Computed values

Q: What does vdW-DF-cx give for full-Heusler Ru2TiSn?
A: The lattice constant a is 6.230 Å.

Task: estimate the r2SCAN meta-GGA result for Al4 Cu1 [R-3m].
Answer: lattice constant a 2.786 Å, lattice constant c 33.30 Å, density 3.818 g/cm³, mean distance to the nearest neighbour 2.667 Å and shortest distance between two atoms 2.589 Å

Q: What does MS2 give for B2 LuPd?
A: The lattice constant a is 3.403 Å.
When LuPd (Pm-3m) is measured, a = 3.415 Å (diffraction).

Task: estimate the r2SCAN meta-GGA result for an Al substitutional on Zn in Ag1 In1 Pd1 Zn1 [F-43m] (on 1 of 8 sublattice sites).
Answer: lattice constant a 6.440 Å, mean distance from the doped site to its 8 nearest neighbours 2.750 Å and change in volume per atom 0.257 %

Task: estimate the r²SCAN+D3(BJ) result for C24H18N6 [P-1] (remark: doubtful: two programs disagree under rVV10).
Answer: lattice constant a 6.767 Å
In the lab, it shows a = 6.899, b = 8.655, c = 9.67 Å (single crystal, 298 K, single-crystal X-ray diffraction, on the paper's own axes).

Q: What does HSEsol give for Eu1 Ge1 S4 Zn1 [Fddd]?
A: The lattice constant a is 12.086 Å, the lattice constant b is 20.430 Å and the lattice constant c is 20.372 Å.
Experimentally, it has a = 12.234, b = 20.398, c = 20.682 Å (296 K, diffraction, on the paper's own axes).

Task: estimate the r2SCAN meta-GGA result for Ga6PAs5 [P31m].
Answer: lattice constant a 6.874 Å and lattice constant c 6.539 Å

Q: What does r²SCAN+D3(BJ) give for Te2 Ti1 [P6_3mc]?
A: The lattice constant a is 3.772 Å and the lattice constant c is 13.38 Å.

Task: estimate the r2SCAN meta-GGA result for an As substitutional on Ge in Ge1 Hf1 Pd1 [P6_3mc] (on 1 of 12 sublattice sites).
Answer: lattice constant a 4.278 Å, lattice constant c 6.596 Å, mean distance from the doped site to its 10 nearest neighbours 2.828 Å and change in volume per atom -0.105 %

Q: What does r2SCAN meta-GGA give for Be1 Cd1 Se1 Te1 [Pmm2] (uniaxially strained by +0.5% along [001])?
A: The lattice constant a is 4.047 Å, the lattice constant b is 4.133 Å, the lattice constant c is 6.096 Å, the density is 5.341 g/cm³, the mean distance to the nearest neighbour is 2.448 Å and the shortest distance from Te to its first shell of neighbours is 2.468 Å.

Q: What does r²SCAN+rVV10 give for a Se substitutional on S (site 2 of 2) in Pt2 S2 Te4 Zr1 [P3m1] (on 1 of 8 sublattice sites)?
A: The lattice constant a is 3.855 Å, the lattice constant c is 17.09 Å, the mean distance from the doped site to its 3 nearest neighbours is 2.565 Å and the change in volume per atom is 0.558 %.

Q: What does r2SCAN meta-GGA give for a Sn substitutional on Pb (next to 2 S, 1 Se and 3 Te) in Pb5 S1 Se2 Te2 [Cm] (on 1 of 15 sublattice sites) (remark: doubtful: the k-mesh, or the interpolation on it, may be too coarse)?
A: The lattice constant a is 14.86 Å, the lattice constant b is 4.436 Å, the lattice constant c is 10.84 Å and the mean distance from the doped site to its 6 nearest neighbours is 3.153 Å.

Task: estimate the r2SCAN meta-GGA result for RbF2 [I4/mmm].
Answer: lattice constant a 3.894 Å, lattice constant c 7.396 Å, density 3.657 g/cm³, mean distance to the nearest neighbour 2.217 Å, shortest distance from Rb to its first shell of neighbours 2.714 Å and longest distance from Rb to its first shell of neighbours 2.924 Å

Q: What does DFT (PBEsol) give for ferberite (FeWO4) [P2/c]?
A: The lattice constant a is 4.643 Å, the lattice constant b is 5.644 Å, the lattice constant c is 4.914 Å and the cell angle β is 89.32 degrees.
In the lab, it shows a = 4.725, b = 5.696, c = 4.95 Å (neutron powder diffraction, on the paper's own axes).

Q: What does r2SCAN meta-GGA give for GeSe2 [Fdd2]?
A: The lattice constant a is 12.43 Å, the lattice constant b is 23.88 Å, the lattice constant c is 7.386 Å, the density is 4.193 g/cm³, the mean distance to the nearest neighbour is 2.368 Å and the shortest distance from Se to its first shell of neighbours is 2.363 Å.
As measured, GeSe2 (amorphous) has a density of 4.16 g/cm³ (293 K).

Q: What does r2SCAN meta-GGA give for a Cd substitutional on Ag in Ag1 Br1 O2 Sr2 [R-3m] (on 1 of 4 sublattice sites)?
A: The lattice constant a is 4.008 Å, the lattice constant c is 30.29 Å, the mean distance from the doped site to its 2 nearest neighbours is 2.136 Å and the change in volume per atom is 0.999 %.

Task: estimate the DFT (PBEsol) result for K1 La1 O6 Zr2 [Amm2].
Answer: lattice constant a 8.306 Å, lattice constant b 5.790 Å, lattice constant c 5.836 Å, density 5.401 g/cm³ and mean distance to the nearest neighbour 2.180 Å

Q: What does r2SCAN meta-GGA give for delafossite AgAlO2 [R-3m] (under an applied pressure of 3 GPa)?
A: The lattice constant a is 2.861 Å, the lattice constant c is 18.31 Å, the density is 6.404 g/cm³, the mean distance to the nearest neighbour is 1.955 Å, the shortest distance from Al to its first shell of neighbours is 1.907 Å and the longest distance from Al to its first shell of neighbours is 1.907 Å.
In the lab, AgAlO2 (3-layer polytype, R-3m) at ambient pressure shows a = 2.887, c = 18.316 Å (powder XRD).

Task: estimate the r2SCAN meta-GGA result for Al3 N4 Sc1 [Amm2] (under an applied pressure of 4 GPa).
Answer: lattice constant a 3.152 Å, lattice constant b 6.348 Å, lattice constant c 8.950 Å, density 3.374 g/cm³, mean distance to the nearest neighbour 1.903 Å and shortest distance from N to its first shell of neighbours 1.859 Å

Q: What does BEEF-vdW give for RbBiGeS4 [P21/c]?
A: The lattice constant a is 6.795 Å, the lattice constant b is 7.056 Å, the lattice constant c is 18.374 Å and the cell angle β is 108.20 degrees.

Task: estimate the DFT (PBEsol) result for a Cu substitutional on Ru (site 2 of 5) in Ni3 Ru5 [P3m1] (20% Cu substitution).
Answer: lattice constant a 2.626 Å, lattice constant c 16.38 Å, mean distance from the doped site to its 12 nearest neighbours 2.590 Å and change in volume per atom -1.542 %

Task: estimate the DFT (PBEsol) result for FeO [P63/mmc] (spins parallel).
Answer: lattice constant a 3.483 Å, lattice constant c 4.228 Å, density 5.373 g/cm³ and mean distance to the nearest neighbour 2.011 Å
When FeO (cubic, Fm-3m) is measured, the density is 6 g/cm³ (298 K).

Q: What does r2SCAN meta-GGA give for HfPt2Ga [P63/mmc] (+0.75% biaxial strain in the (11-20) plane)?
A: The lattice constant a is 4.288 Å, the lattice constant c is 8.671 Å, the density is 15.47 g/cm³, the mean distance to the nearest neighbour is 2.640 Å, the shortest distance from Hf to its first shell of neighbours is 2.831 Å and the longest distance from Hf to its first shell of neighbours is 3.306 Å.

Q: What does r2SCAN meta-GGA give for Sb substituting for P (6-fold site) in WP2 [C2/m] (1 in 24)?
A: The lattice constant a is 8.550 Å, the lattice constant b is 3.209 Å, the lattice constant c is 7.499 Å, the mean distance from the doped site to its 6 nearest neighbours is 2.648 Å and the change in volume per atom is 1.954 %.

Q: What does r2SCAN meta-GGA give for Al7As6Sb [R3m]?
A: The lattice constant a is 4.064 Å and the lattice constant c is 69.78 Å.

Task: estimate the r2SCAN meta-GGA result for As2 In3 P1 [Imm2].
Answer: lattice constant a 4.273 Å, lattice constant b 12.81 Å, lattice constant c 6.036 Å, density 5.278 g/cm³, mean distance to the nearest neighbour 2.589 Å and shortest distance from P to its first shell of neighbours 2.561 Å

Task: estimate the DFT (PBEsol) result for Co2 Mn3 [C2/m].
Answer: lattice constant a 7.608 Å, lattice constant b 3.454 Å, lattice constant c 5.394 Å, density 9.299 g/cm³, mean distance to the nearest neighbour 2.406 Å and β of the conventional cell 134.6 °

Q: What does r2SCAN meta-GGA give for C5 Ti2 W1 Zr2 [R3m] (uniaxially strained by +2% along [0001])?
A: The lattice constant a is 3.162 Å, the lattice constant c is 39.67 Å, the density is 7.572 g/cm³, the mean distance to the nearest neighbour is 2.235 Å, the shortest distance from W to its first shell of neighbours is 2.202 Å and the longest distance from W to its first shell of neighbours is 2.208 Å.

Task: estimate the r²SCAN+D3(BJ) result for an Al substitutional on Sn (site 4 of 4) in Ge1 S4 Se6 Sn4 [P1] (on 1 of 8 sublattice sites).
Answer: lattice constant a 3.651 Å, lattice constant b 8.898 Å, lattice constant c 11.55 Å, mean distance from the doped site to its 6 nearest neighbours 2.542 Å and change in volume per atom -1.730 %

Task: estimate the r2SCAN meta-GGA result for Al1 La4 O12 Y3 [P-1] (under biaxial strain of +2.4% in the (100) plane).
Answer: lattice constant a 5.608 Å, lattice constant b 6.069 Å, lattice constant c 8.588 Å, density 5.917 g/cm³, mean distance to the nearest neighbour 2.176 Å and shortest distance from Al to its first shell of neighbours 1.943 Å

Task: estimate the HSE06+D3 result for C4H10N4Se2 [P-1] (under an applied pressure of 4 GPa).
Answer: lattice constant a 5.644 Å, lattice constant b 6.978 Å, lattice constant c 9.626 Å, density 2.557 g/cm³ and mean distance to the nearest neighbour 1.149 Å

Task: estimate the r2SCAN meta-GGA result for Ca1 Cl6 Na2 Pb1 [R3].
Answer: lattice constant a 7.077 Å, lattice constant c 18.99 Å, density 3.061 g/cm³, mean distance to the nearest neighbour 2.756 Å and mean distance from Na to its 6 nearest neighbours 2.815 Å